Q: What does HSE06 give for CrHf$_2$Pd in #225?
A: The density of states within about 0.2 eV of the Fermi level is 0.358 states/eV per atom.

Task: estimate the r2SCAN result for Ni$_3$RhGa$_4$ in #123.
Answer: density 9.39 g/cm³, energy above competing phases 47 meV/atom, cohesive energy 4.27 eV/atom and states at Fermi level 0.36 per eV per atom

Task: estimate the SOGGA result for ScSe in P-6m2.
Answer: density of states within about 0.2 eV of the Fermi level 1.321 states/eV per atom and mean Fermi velocity 2.404 10⁵ m/s

Task: estimate the r2SCAN+rVV10 result for zinc-blende HgSe in F-43m.
Answer: bulk modulus 53 GPa
Experiment gives it a bulk modulus of 50 GPa.

Task: estimate the r2SCAN result for caesium tungstate in #62.
Answer: volume 23.5 Å³/atom

Task: estimate the r2SCAN shifted to the HSE06 gap + spin-orbit coupling result for TlLuBeF$_6$ in #11.
Answer: refractive index at 589 nm (at 38° from a) 1.67, refractive index at 589 nm (at 13° from c) 1.67 and refractive index at 589 nm (along b) 1.68

Task: estimate the r2SCAN+U result for KAg$_2$PuCl$_6$ in #148.
Answer: mean Bader basin volume (K) 21.2 Å³, mean Bader basin volume (Ag) 20.4 Å³, mean Bader basin volume (Pu) 20.6 Å³ and mean Bader basin volume (Cl) 32.8 Å³

Q: What does r2SCAN give for Rb$_2$PtClF$_3$ in #38?
A: The nearest neighbours (Pt–F) is 1.99 Å, the nearest neighbours (Pt–Cl) is 2.27 Å and the nearest neighbours (Rb–F) is 2.85 Å.

Q: What does r2SCAN give for Ni2GaSi in P4/mmm?
A: The reflectance (450 nm) is 47 %, the reflectance (550 nm) is 54 %, the reflectance (633 nm) is 55 % and the reflectance (650 nm) is 55 %.

Task: estimate the HSE06 result for InCrO3 in Pnma.
Answer: sizes of the largest moments within atomic spheres (Cr) 2.44 μB
Experiment gives it an ordered moment of 2.5 μB (for Cr, 1.5 K, neutron powder diffraction).

Q: What does HSE06 give for SrAg2GeS4 in I222?
A: The computed least direct gap is 1.60 eV.

Q: What does r2SCAN+rVV10 give for Ba$_2$GeBr$_6$ in #14?
A: The field gradient Vzz (Ba) is -3.72 ×10²¹ V/m², the field gradient's asymmetry (Ba) is 0.83, the quadrupole coupling size (Ba) is 21.2 MHz, the highest NQR line (Ba) is 11.8 MHz, the field gradient Vzz (Ge) is 2.34 ×10²¹ V/m² and the field gradient's asymmetry (Ge) is 0.99.

Task: estimate the HSE06 result for Zr$_2$Ti$_2$IrCu in #123.
Answer: computed band gap 0.00 eV

Q: What does r2SCAN give for K$_2$Cr$_2$SnS$_6$ in #12?
A: The energy above hull is 0.0 meV/atom, the cohesive energy is 3.81 eV/atom, the density is 3.24 g/cm³ and the formation energy with spin-orbit coupling is -1.111 eV/atom.

Task: estimate the r2SCAN result for Hf2NiPd in C2/m.
Answer: elastic constant (C11) 270 GPa, elastic constant (C12) 123 GPa, elastic constant (C13) 112 GPa, elastic constant (C22) 207 GPa, elastic constant (C23) 121 GPa and elastic constant (C33) 262 GPa

Task: estimate the r2SCAN result for La$_2$MnTaN$_5$ in #36.
Answer: magnetisation 0.024 T and spin polarisation at Fermi level 12 %